r2SCAN+rVV10 predicts that Si64H27N9 glass (2.388 g/cc) (remark: a learned potential made the glass; this method failed its lab check; its conductivities tend to be low) has a harmonic (Allen-Feldman) thermal conductivity at 600 K of 0.696 W/(m K).
r2SCAN predicts that Ge1 Sc3 Te2 (Fddd) has a mean atoms-in-molecules (AIM) basin volume for Sc of 12.2 Å^3, a mean atoms-in-molecules (AIM) basin volume for Ge of 32.8 Å^3 and a mean atoms-in-molecules (AIM) basin volume for Te of 37.6 Å^3.
PBEsol gives Al3 Ni2 Ru4 Ti3 (P-3m1) (ordered, space group P-3m1, 33% unlike pairs) a magnetization M of 0.0 μ_B/atom.
r2SCAN gives Ag6 Sc1 Y5 (Cmmm) an intraband plasma frequency of 4.47 eV, a Fermi velocity vF (rms) of 5.50 ×10⁵ m/s, an interconnect figure of merit ρλ of 14.2 ×10⁻¹⁶ Ω m², a lowest Drude plasma frequency of 4.42 eV, a largest principal plasma frequency of 4.55 eV and a product of resistivity and electron mean free path along the most favourable axis of 13.7 ×10⁻¹⁶ Ω m².
HSE06 predicts that Cd2 Co1 Sn1 (P63/mmc) has a mean atomic volume of 19 Å3/atom.
r2SCAN gives Fe1 Ga1 Rh1 Ru1 (F-43m) a first-neighbor distance r(Fe–Ru) of 2.59 Å, a first-neighbor distance r(Rh–Ga) of 2.59 Å and a first-neighbor distance r(Ru–Ga) of 2.59 Å.
r2SCAN gives In2 Sc5 Si2 (Cmce) a CIE L* of 75, a colour parameter a* of 3, a CIE 1976 b* coordinate of 3 and a C* value in CIELAB color space of 4.
HSE06 predicts that the arsenic-germanium pair (As_{Si}–Ge_{Si}) in α-quartz silica (P3221) has a binding energy ((As_{Si}-Ge_{Si})⁺ from As_{Si}⁺ + Ge_{Si}⁰, energy released on pairing) of 0.08 eV.
r2SCAN gives Ba3 Cu1 In2 (C2/c) a N_5d(EF) of Ba in states/(eV·Ba atom) of 0.76, a N_3d(EF) of Cu in states/(eV·Cu atom) of 0.086, a N_5s(EF) of In in states/(eV·In atom) of 0.018 and a N_5p(EF) of In in states/(eV·In atom) of 0.86.
r2SCAN+U+rVV10 shifted to the HSE06 gap predicts that Cl8 In1 Ti2 (C2/m) has an absorption threshold for vertical transitions at α = 10 μm⁻¹ of 0.32 eV and an α_direct at λ = 589 nm of 2.7 per μm.
r2SCAN gives Mg4Rh2GeSi (P-6m2) a reflectance dip wavelength of 680 nm and a reflectivity at the bottom of the spectral dip of 52 %.
r2SCAN+rVV10 gives C32H28N2O6S2 (P-1) an E_hull of 206 meV atom⁻¹, an atomization energy per atom of 5.09 eV/atom and a ρ of 1.51 g/cm^3.
r2SCAN predicts that Ag1 Au1 Ba6 Pt1 (P-31c) has a ρλ product along the least favorable axis of 68.7 ×10⁻¹⁶ Ω m².
r2SCAN+rVV10 gives AgAu2F8 (P-1) a mean atomic volume of 14 Å3/atom. Measurements on AgAu2F8 (P21/c) find a volume of 14.38 Å³/atom (diffraction).
HSE06+D3 gives C18H4F4N4S4 (P-1) (at 3 GPa) a cell length a of 4.127 Å, a b of 6.253 Å, a unit-cell parameter c of 14.66 Å, a ρ of 2.185 g/cm^3, a mean nearest-neighbour distance of 1.315 Å and a d_min(H–first shell) of 1.076 Å. In experiments on C18H4F4N4S4 (P-1), a = 3.855, b = 6.64, c = 16.61 Å (single crystal, single-crystal X-ray diffraction, on the paper's own axes).
r2SCAN predicts that Cu2 Ga3 Mg4 (C2/m) has a real part of the dielectric function at 633 nm of -10 and an ε″(633 nm) of 24.